{"formula": "wurtzite aluminium nitride", "sg": "P63mc", "case": "O on the N site", "xc": "HSE06", "metastable transition level above valence band (+1/0) [eV]": 5.31, "metastable transition level below conduction band (+1/0) [eV]": 0.29, "metastable transition level above valence band (0/-1) [eV]": 4.97, "metastable transition level below conduction band (0/-1) [eV]": 0.62}
{"formula": "C14H12N2O4", "sg": "P-1", "xc": "r2SCAN+rVV10", "volume [Å³ per atom]": 9.1, "observed": "volume 9.58 Å³/atom (150 K, diffraction)"}